Experiment gives CoCeGeH (P4/nmm) a volume of 15.78 Å³/atom (diffraction). Within DFT (LDA), CoCeGeH (P4/nmm, no. 129) is found to have an average volume per atom of 14 Å^3/atom.
Sc4Nb4Sn3Ge (I4mm) was studied in DFT (r2SCAN), where its mass per unit volume equals 6.467 g/cm^3, its average nearest-neighbor distance ⟨d$_{NN}$⟩ equals 2.869 Å, its cell parameter a equals 5.726 Å, its length of lattice vector c equals 15.35 Å, its mean interatomic distance between germanium and its 9 nearest neighbouring atoms equals 2.874 Å and its mean interatomic distance between tin and its 9 nearest neighbouring atoms equals 2.927 Å.
Within DFT (r2SCAN), Sn$_{5}$Sr$_{4}$Si$_{2}$ (P2/m, no. 10) is found to have an ε′(633 nm) of -2.0 and an Im(ε) at 633 nm of 17.
Within hybrid DFT (HSE06), TaPt2 (Immm) is found to have a polycrystalline transverse sound velocity of 2.397 km s⁻¹ and a Debye temperature from elastic wave velocities of 319.2 K.
Measurements on Si3N4 (P31c) find an optical gap of 5.6 eV (powder, diffuse reflectance edge). Within GW (G0W0@r2SCAN), alpha-Si$_{3}$N$_{4}$ is found to have a calculated widest gap in the density of states around E$_{F}$ of 6.518 eV and a calculated energy separation between the highest filled and lowest empty states of 6.518 eV.
As measured, unstrained Pt (Fm-3m) has a volume of 15.08 Å³/atom (diffraction). Pt (+2% [111] uniaxial strain) was studied in PET-MAD-S 1.6 (machine-learned potential), where its average volume per atom equals 15 Å^3/atom.
Na$_{2}$CsAs (Pmmn, no. 59) was studied in r2SCAN+rVV10, where its average volume per atom equals 33 Å^3/atom.
Within r2SCAN+rVV10, Cs2HgI2F2 (I4/mmm) is found to have a heat of formation of -1.8 eV atom⁻¹.